{"formula": "Cu3PSe4", "sg": "I-42m", "xc": "r2SCAN", "calculated V(∂Eg^dir/∂V) [eV]": -3.24, "bulk modulus under hydrostatic loading [GPa]": 72.3}
{"formula": "Mn₃Fe₃Pt₂Ni₂", "sg": "P4mm", "case": "Al_Fe (next to 8 Fe and 4 Mn), 16.7% Al", "xc": "AM05", "density of electronic states g(E) within roughly 0.4 eV on either side of the Fermi level [states/eV per atom]": 0.944, "DOS spin polarization near EF [%]": -9.23, "total magnetic moment per cell [μB]": 35.22, "maximum local spin moment [μB]": 3.405}
{"formula": "Y₄Zr₃O₁₂", "sg": "P1̄", "case": "V_Y, site 2i at 0.3 0.13 0.61, in the growth that favours it most", "xc": "r²SCAN with HSE06 band edges", "remark": "further charges may be stable", "ΔHf (EF = E_VBM + Eg/2) [eV]": 1.91}
{"formula": "TaRu7", "sg": "P-6m2", "case": "at 300 K", "xc": "r2SCAN", "remark": "metallic, and in good metals electrons carry most of the heat; the lattice part leaves out scattering by electrons, so may be too high", "electronic heat conductivity λe at 300 K by the Wiedemann–Franz–Lorenz law [W/m·K]": 31, "phonon thermal conductivity along the a axis [W/m·K]": 12, "b-axis lattice thermal conductivity [W/m·K]": 12, "lattice thermal conductivity along [001] [W/m·K]": 14}
{"formula": "TiW₂Mn", "sg": "P4/nmm", "case": "+2.4% biaxial strain in the (001) plane", "xc": "r2SCAN", "density of electronic states g(E) within roughly 0.2 eV on either side of the Fermi level [states/eV per atom]": 0.529, "ΔE vs. the undeformed cell [meV atom⁻¹]": 23.08, "mean in-plane stress σ∥ (positive = tensile) [GPa]": 10.43}
{"formula": "Cu3Sn", "sg": "P63/mmc", "xc": "r2SCAN", "pressure coefficient of the highest-frequency mode [cm-1/GPa]": 3.8, "Grüneisen parameter γi of the highest-wavenumber mode": 2.11, "minimum mode Grüneisen parameter γ_min (ω ≥ 50 cm-1)": 1.4, "incompressibility [GPa]": 123, "experiment": "Cu3Sn (Pmmn): bulk modulus = 113.8 GPa (ultrasonic pulse-echo)"}
{"formula": "LuCm(PO4)2", "sg": "I-4m2", "xc": "r²SCAN shifted to the HSE06 gap", "long-wavelength refractive index": 1.76, "ε∞": 3.12, "real refractive index (589 nm)": 1.78, "long-wavelength birefringence": 0.065, "optical birefringence at 589 nm": 0.067, "Abbe value": 73}
{"formula": "Sr₂Ag₄Zn₅", "sg": "Fmmm", "xc": "r2SCAN", "44 component of the elastic stiffness tensor in Voigt notation [GPa]": 21.3, "55 component of the elastic stiffness tensor in Voigt notation [GPa]": 32.7, "66 component of the elastic stiffness tensor in Voigt notation [GPa]": 25.3}
{"formula": "UPS", "sg": "P4/nmm", "case": "As_S, 1 in 8", "xc": "PBEsol", "substitution energy E_sub [eV]": 1.7}
{"formula": "InThNS₂", "sg": "P4/nmm", "xc": "r2SCAN", "atomic volume [Å^3/atom]": 21}
{"formula": "YZrAs", "sg": "I4/mmm", "xc": "r2SCAN", "worst-axis ρ0λ [×10⁻¹⁶ Ω m²]": 33.1, "transport spin polarization Pt [%]": 8}
{"formula": "In₄AlGaN₆", "sg": "Pm", "case": "+2% uniaxial strain along [100], other dimensions held", "xc": "GFN1-xTB (tight binding)", "min. optical phonon freq. at Γ (imag. as negative) [cm⁻¹]": 62.09}
{"formula": "CeCuOTe", "sg": "P2₁/m", "xc": "r2SCAN", "formation energy [eV atom⁻¹]": -2.0}
{"formula": "Mn3In2Br8", "sg": "C2/m", "xc": "r²SCAN+U+rVV10", "VB1–VB2 splitting in the spin channel of the VBM [eV]": 0.01}
{"formula": "hexagonal Laves phase TaFe₂", "xc": "r2SCAN", "mean Bader atomic volume of tantalum [Å^3]": 15.3, "mean Bader atomic volume of iron [Å^3]": 12.6}
{"formula": "Ti₄C₂GeAl", "sg": "P6̄m2", "xc": "SevenNet-l3i5 (machine-learned potential)", "bulk modulus K [GPa]": 137}
{"formula": "Pd₂O₃ (palladium(III) oxide)", "sg": "Cmmm", "xc": "r2SCAN", "absorption cross section per particle volume (C_abs/V) for a small sphere immersed in water, 400 to 700 nm [μm²/μm³]": 17, "absorption cross section per particle volume (C_abs/V) for a small sphere immersed in water, 700 to 1350 nm [μm²/μm³]": 4.3}
{"formula": "TiGeO₄", "sg": "I4̄m2", "xc": "PBE0", "calculated bandgap [eV]": 4.8}
{"formula": "Na₃Ga(SO₄)₃", "sg": "R3̄", "xc": "r²SCAN shifted to the HSE06 gap", "direct-transition absorption onset at α = 1 × 10⁴ cm⁻¹ [eV]": 7.47, "calculated absorption edge offset above Eg [eV]": 0.51, "direct-transition absorption onset at α = 10 × 10⁴ cm⁻¹ [eV]": 7.94, "589 nm absorption coefficient due to k-conserving transitions [per μm]": 0.00, "η_max of an ideal 0.5 μm thick solar cell (direct transitions only) [%]": 0.0}
{"formula": "ordered Mg₀.₅Zn₀.₅In", "sg": "R3̄m", "xc": "HSE06", "remark": "without LO-TO splitting", "ω_max(Γ) [cm⁻¹]": 239}
{"formula": "Hf3Zr2WN6", "sg": "P3m1", "xc": "SOGGA11", "density of electronic states g(E) within roughly 0.4 eV on either side of the Fermi level [states/eV per atom]": 0.357}
{"formula": "Ti₂Ag", "sg": "I4/mmm", "case": "at 600 K", "xc": "r2SCAN", "remark": "metallic, and in good metals electrons carry most of the heat; by r2SCAN, their part is 33 W/(m K) at 300 K; the lattice part leaves out scattering by electrons, so may be too high", "κL [W/m·K]": 4.5, "phonon thermal conductivity of the isotopically pure crystal [W/m·K]": 4.6, "lattice thermal conductivity at a grain size of 100 nm [W/m·K]": 3.8, "phonon thermal diffusivity [mm²/s]": 1.9, "constant-volume volumetric heat capacity ρc_v [MJ/(m³ K)]": 2.38, "heat-capacity-weighted anharmonic phonon linewidth as a percentage of frequency": 3.0}
{"formula": "KGaSe₂", "sg": "I4/mcm", "xc": "PBEsol", "min. optical phonon freq. at Γ (imag. as negative) [cm⁻¹]": 80.07, "mean high-frequency relative permittivity": 5.880, "static refractive index n(0) averaged over directions": 2.425, "birefringence n∥ − n⊥ relative to the optic axis": 0.368}
{"formula": "Na₂PtF₆ (sodium hexafluoroplatinate)", "sg": "P321", "case": "n-type carriers", "xc": "HSE06 + SOC", "remark": "The electrons are so heavy that they may hop rather than move in bands, which the calculation assumes", "Seebeck coefficient at 300 K and a carrier concentration of 1e+18 cm⁻³ [μV K⁻¹]": -847, "Seebeck coefficient at 300 K and a carrier concentration of 1e+19 cm⁻³ [μV K⁻¹]": -648, "Seebeck coefficient at 300 K and a carrier concentration of 1e+20 cm⁻³ [μV K⁻¹]": -450, "Seebeck coefficient at 300 K and a carrier concentration of 1e+21 cm⁻³ [μV K⁻¹]": -252}